DFT results

formula; method; strength of the strongest infrared line [km/mol per formula unit]; strength per volume of all the infrared lines [km/mol per Å³]; share of the strongest infrared line in the strength of all [%]; highest vibration at Γ, without the longitudinal shift [cm⁻¹]; expt.
kagome-staircase Ni₃V₂O₈; r2SCAN+U; 2530; 76.30; 24; 891; highest zone-centre phonon 885 cm⁻¹ (orthorhombic Kagome-staircase, powder, 300 K, FTIR transmission)